DFT results

compound	space group	system	functional	remark	result	expt.
BaSr₄CaO₆	#12	-	a calculation of effective masses (r2SCAN on HSE06's structure, without spin-orbit coupling)	-	hole mass in the lightest direction 1.32 mₑ; hole mass in the heaviest direction 3.94 mₑ; holes' distance to the next band at their edge 0.07 eV; electrons' least distance to the next band, among the states near their edge 0.96 eV; holes' least distance to the next band, among the states near their edge 0.01 eV	-
Li₃Mn₂Nb₃O₁₂	#146	-	r²SCAN	-	density 4.80 g/cm³; energy above competing phases 47 meV/atom; cohesive energy 5.80 eV/atom	-
Au	Fm-3m	+1.5% biaxial strain in the (110) plane	EAM (force field)	-	volume 17.2 Å³/atom	unstrained Au (Fm-3m): volume 16.96 Å³/atom (diffraction)
LaAlH₆	#166	+1% biaxial strain in the (0001) plane	GGA-PBEsol	-	lowest optical phonon at the zone centre (negative if imaginary) -198.6 cm⁻¹	-
AcBiTe	#129	-	r2SCAN, for the best-conducting or the mean polarisation	-	energy of the lowest plasmon for the best-conducting or the mean polarisation 2.05 eV	-
PbZrTe	#129	-	rev-vdW-DF2	-	net moment 0.00 μB/atom	-
PbZnGeO4	Cc	-	r²SCAN	-	volume 15.2 Å³/atom	-
BaMgSi	Pnma	-	r²SCAN	-	lowest frequency by r2SCAN among the optical phonons at the zone's centre and the waves that double the cell 42 cm⁻¹	-
Ti₂CuAl	#139	-	GGA-PBEsol	-	lowest optical phonon at the zone centre (negative if imaginary) 164.2 cm⁻¹	-
Ca3GeP	Pm-3m	-	GGA-PBEsol	-	bulk modulus 38 GPa	-
LiRuAl2	Fm-3m	-	DFT-LDA	-	lowest optical phonon at the zone centre (negative if imaginary) 236.7 cm⁻¹	-
3C-carborundum	-	+3.6% shear strain between [001] and [110]	GFN1-xTB (tight binding)	doubtful	mean electron mass 0.43 m_e	unstrained SiC (zincblende, F-43m): electron mass 0.31 m_e
rock-salt calcia	-	-	PW91	-	theoretical smallest direct gap 4.079 eV	smallest direct gap 6.88 eV (NaCl type, single crystal, 2 K, direct gap at X point)
ThOs₂Ge₂	#129	-	r²SCAN	-	volume 18.4 Å³/atom	-
aluminum trifluoride	#221	-	PET-OMAD-S (machine-learned potential)	-	shear modulus (Hill average) 74.76 GPa; Young's modulus (Hill average) 187.4 GPa; elastic constant C11 299.9 GPa; elastic constant C12 39.84 GPa; elastic constant C44 50.71 GPa; Poisson's ratio (Hill average) 0.253	-
Cs₂CdPdF₆	#225	-	r2SCAN+rVV10	-	density 5.81 g/cm³; cohesive energy 3.73 eV/atom	-
YRu2SiC	Cmcm	wavelength: 633, thickness: 10	PBEsol, from the optical spectrum	-	plasma energy of the free electrons 3.40 eV	-
RbAlSe2	C2/c	-	r2SCAN, of the electrons alone	-	refractive index 1.944; birefringence 0.162	-
AcTe	Fm-3m	-	GGA-PBEsol	-	volume 35.9 Å³/atom	-
ordered SrZr₀.₅Ti₀.₅O₃	#123	at 5 GPa	CHGNet 0.3.0 (machine-learned potential)	-	lowest optical phonon at the zone centre (negative if imaginary) -152.8 cm⁻¹	-
Ag9In2Sn	P2/m	Mg substituting for Ag (site 4 of 4), 1 in 18	GGA-PBE	-	density of states within about 0.4 eV of the Fermi level 0.287 states/eV per atom	-
CeZrAs₄	#31	-	r²SCAN	-	density 6.98 g/cm³; energy above competing phases 26 meV/atom; cohesive energy 4.56 eV/atom; states at Fermi level 0.16 per eV per atom	-
Be₃PdS₄	#131	temperature: 300, bands: hse06, carriers: holes, doping: 19	strained cells' stresses (r2SCAN)	-	longitudinal modulus, as AMSET was given it 162 GPa	-
Sr₂YPO₆	#225	-	HSE	-	theoretical band gap 6.31 eV	-